At the r²SCAN level, orthorhombic YMo3B7 (Pnma, orthorhombic) shows a volume of 10.0 Å³ per atom. In the lab, YMo3B7 (Pnma) shows a volume of 9.98 Å³/atom (diffraction).